First-principles data

Cd3BeTe4 (space group I-42m); hybrid DFT (HSE06); theoretical E$_{g}$^dir 1.99 eV; theoretical band gap with SOC 1.69 eV; mass density 5.64 g/cm3; energy relative to competing phases 23 meV atom⁻¹
YAgCsCl$_{6}$ (space group C2); r²SCAN+rVV10; energy above the hull (EAH) 85 meV atom⁻¹; E$_{coh}$ per atom 3.70 eV atom⁻¹; mass density 2.96 g/cm3
Zn$_{3}$TeS$_{2}$ (space group Cc), S-on-Zn antisite (SZn), site 4a at 0.04 0.4 0.03; hybrid DFT (HSE06); (+1/0) level relative to the valence band maximum 0.47 eV; (+1/0) level's depth below the conduction band minimum 2.11 eV; (0/−1) level relative to the valence band maximum 1.41 eV; (0/−1) level's depth below the conduction band minimum 1.17 eV; (−1/−2) level relative to the valence band maximum 1.56 eV; (−1/−2) level's depth below the conduction band minimum 1.02 eV
Zn$_{2}$PtMgSr (space group Imm2); DFT (r2SCAN); V$_{zz}$(Sr) 5.32 ×10²¹ V/m²; EFG asymmetry (Sr) 0.30; magnitude of the Sr quadrupole coupling constant 39.2 MHz; Sr NQR frequency ν$_{NQR}$ (highest line) 6.49 MHz; V$_{zz}$(Mg) 0.93 ×10²¹ V/m²; EFG asymmetry (Mg) 0.95
ZnBa$_{3}$P$_{2}$O (space group P4/mmm); hybrid DFT (HSE06); cell parameter a 4.579 Å; c lattice constant 10.47 Å; mass density 4.202 g/cm3; average nearest-neighbour interatomic distance 2.486 Å; distance from phosphorus to the closest atom in its first coordination shell 2.206 Å; largest P–ligand distance in the first coordination shell 2.206 Å
wurtzite ZnO, H–H defect pair (H$_{\mathrm{i}}$–H$_{\mathrm{i}}$); hybrid DFT (HSE06); (+2/0) level relative to the valence band maximum 2.36 eV; (+2/0) level's depth below the conduction band minimum 0.17 eV
Li2SnS3 (space group C2/c), electrons; r²SCAN + spin-orbit coupling; maximum power factor divided by relaxation time at 300 K 9.1 ×10¹⁰ W/(m K² s); maximum power factor divided by relaxation time at 600 K 19 ×10¹⁰ W/(m K² s); maximum power factor divided by relaxation time at 900 K 24 ×10¹⁰ W/(m K² s)
CrMnRh4Ga2 (space group P4/mmm); DFT (r2SCAN); average atomic basin volume of chromium from Bader analysis 9.7 Å³; average atomic basin volume of manganese from Bader analysis 10.0 Å³; average atomic basin volume of rhodium from Bader analysis 16.7 Å³; average atomic basin volume of gallium from Bader analysis 11.3 Å³
Ta$_{2}$SrN$_{4}$ (space group Cmcm); DFT (r2SCAN) (remark: has imaginary modes); most negative phonon frequency -197 cm⁻¹; highest phonon frequency ω$_{max}$ 880 cm⁻¹; highest LO phonon frequency at Γ 880 cm⁻¹
WTa$_{2}$N$_{3}$ (space group P3), -4.5% biaxial strain in the (0001) plane; r²SCAN+rVV10; theoretical bandgap energy 0.0 eV
α-Al$_{2}$SrO$_{4}$, Ti replacing Al (TiAl), site 2a at 0.27 0.65 0.2; r²SCAN with HSE06 band edges; (+1/0) level relative to the valence band maximum 4.97 eV; (+1/0) level's depth below the conduction band minimum 0.98 eV
BiMg2MnO6 (space group Cmcm); hybrid DFT (HSE06); theoretical bandgap energy 3.5 eV
PbMn$_{3}$ (space group P6$_{3}$/mmc); DFT (r2SCAN) (remark: without LO-TO splitting); maximum zone-center phonon frequency (no LO-TO splitting) 209 cm⁻¹
Zn$_{3}$Cd$_{4}$S$_{6}$Se (space group R3m); hybrid DFT (HSE06); lowest zone-centre optic mode frequency (negative when imaginary) 25.72 cm⁻¹
Mn$_{4}$Na$_{3}$Te$_{6}$ (space group C2/m); hybrid DFT (HSE06); theoretical bandgap energy 0.0 eV
IrBa$_{4}$O$_{6}$ (space group R$\bar{3}$c); DFT (r2SCAN); √⟨u²⟩ per Cartesian component for Ba at 298 K 0.090 Å; √⟨u²⟩ per Cartesian component for Ir at 298 K 0.065 Å; √⟨u²⟩ per Cartesian component for O at 298 K 0.094 Å
IrScO$_{4}$ (space group P2$_{1}$/c); DFT (r2SCAN); largest atomic magnetic moment 0.68 μB; μ_0M_s 0.00 T; FM stabilisation energy against the most favourable competing order -47 meV per magnetic atom
ReNa$_{5}$O$_{6}$ (space group C2/m); DFT (r2SCAN); rigidity modulus 45 GPa; E 110 GPa
LiSrSbS3 (space group P21/c); DFT (r2SCAN); mean atomic volume 25 Å^3/atom; vs measured: volume = 24.18 Å³/atom (296 K, diffraction)
Pt$_{2}$RhRu (space group R3m); DFT (r2SCAN); elastic constant C$_{11}$ 499 GPa; elastic constant C$_{12}$ 203 GPa; elastic constant C$_{13}$ 176 GPa; elastic constant C$_{33}$ 456 GPa; elastic constant C$_{44}$ 83.8 GPa; elastic constant C$_{14}$ 19.7 GPa
Rh$_{3}$IrYCa (space group R3m), +1.2% shear strain between [0001] and [1-100]; DFT (PBEsol); lowest zone-centre optic mode frequency (negative when imaginary) 84.70 cm⁻¹
MoNi5 (space group P-1); hybrid DFT (HSE06); theoretical bandgap energy 0.0 eV
LaYO2(O2) (space group Cm), at 300 K; DFT (r2SCAN); 50% quantile of the κ$_{L}$-weighted phonon frequency distribution 72 cm⁻¹; 90% quantile of the κ$_{L}$-weighted phonon frequency distribution 168 cm⁻¹
Au$_{2}$Mg$_{2}$LaGe$_{2}$ (space group R$\bar{3}$m); DFT (r2SCAN); heat of formation -0.6 eV atom⁻¹